Compound & Space group & System & Method & Volume [Å³ per atom] & lab value \\
\hline
Sr4O2TeSe & Amm2 & - & SevenNet-l3i5 (machine-learned potential) & 27.5 & - \\
Ga4 Ge12 H1 Ti8 & Cm & spin-unpolarized & r²SCAN & 15.4 & - \\
Al2PSb & Fdd2 & I-4 order & PBEsol & 24.4 & - \\
La1 Ni1 & P63/mmc & - & PBEsol & 22.1 & - \\
Ir1 Mg2 Sc3 & Cmmm & - & r²SCAN & 20.6 & - \\
Al1 Co1 Mn1 Ta1 & F-43m & external pressure of 4.5 GPa & PBEsol & 12.4 & - \\
Co4 Fe1 Ir1 & P4/mmm & - & r²SCAN & 11.8 & - \\
ordered GaAl2O5 & Pnnm & - & r²SCAN & 12.0 & - \\
Ca3 N3 Ta1 & Cmcm & - & r²SCAN & 17.1 & - \\
Ca1 O4 Tm2 & Pnma & - & r²SCAN & 13.2 & - \\
C1 Ge13 & I-4m2 & biaxial ε∥ = -2%, (001) plane & r²SCAN & 20.6 & - \\
Rb1 S1 Se1 Y1 & P63mc & - & r2SCAN+rVV10 & 28.5 & - \\
ZrRuFeAl & F-43m & - & r²SCAN & 14.7 & - \\
TbB2 & P6/mmm & - & PBE & 12.3 & volume = 12.20 Å³/atom (diffraction) \\
Sb1 Se4 Sn2 & Fdd2 & - & SevenNet-0 (machine-learned potential) & 29.8 & - \\
C16H13ClO3S & P-1 & - & r2SCAN+rVV10 & 10.2 & - \\